| Compound | Space group | Case | Theory | Result | experimental value |
|---|---|---|---|---|---|
| Zr3PdNiCuAl3 | P-6 | +1.5% biaxial strain in the (11-20) plane | r2SCAN | cell parameter along the c axis 3.972 Å; density 6.357 g/cm^3; mean nearest-neighbour distance 2.600 Å; minimum distance from Zr to its nearest neighbors 2.681 Å; largest Zr–ligand distance in the first coordination shell 3.134 Å; strain perpendicular to the (112̄0) plane -1.423 % | - |
| ZrS (zirconium monosulfide) | P4/nmm, #129 | +2% strain applied along the [100] axis | r2SCAN | cell parameter along the c axis 5.551 Å; density 5.665 g/cm^3; mean nearest-neighbour distance 2.628 Å; minimum distance from Zr to its nearest neighbors 2.628 Å; largest Zr–ligand distance in the first coordination shell 2.865 Å; mean lateral strain ε_lat -0.794 % | unstrained ZrS (P4/nmm): a = 3.55, c = 6.31 Å (diffraction) |
| delafossite cuprous aluminate | R3̄m, #166 | ε_biax = -2% in the (112̄0) plane | r2SCAN | cell parameter along the c axis 16.63 Å; density 5.287 g/cm^3; mean nearest-neighbour distance 1.839 Å; minimum distance from Cu to its nearest neighbors 1.830 Å; largest Cu–ligand distance in the first coordination shell 1.830 Å; strain perpendicular to the (112̄0) plane 1.176 % | unstrained CuAlO2 (delafossite, R-3m): a = 2.857, c = 16.939 Å; unstrained CuAlO2 (rhombohedral, R-3m): density = 5.104 g/cm³ (X-ray) |
| CdB2PbO6 | R-3 | +2.4% biaxial strain in the (10-10) plane | r2SCAN | cell parameter along the c axis 16.47 Å; density 6.247 g/cm^3; mean nearest-neighbour distance 1.551 Å; minimum distance from B to its nearest neighbors 1.377 Å; largest B–ligand distance in the first coordination shell 1.381 Å; strain perpendicular to the (101̄0) plane -1.948 % | - |
| rhombohedral Al4C3 | R-3m | -0.75% biaxial strain in the (11-20) plane | r2SCAN | cell parameter along the c axis 24.74 Å; density 3.022 g/cm^3; mean nearest-neighbour distance 1.950 Å; minimum distance from C to its nearest neighbors 1.903 Å; largest C–ligand distance in the first coordination shell 2.166 Å; strain perpendicular to the (112̄0) plane 0.383 % | unstrained Al4C3 (D71, R-3m): density = 2.95 g/cm³; unstrained Al4C3 (rhombohedral, R-3m): a = 3.325, c = 24.94 Å |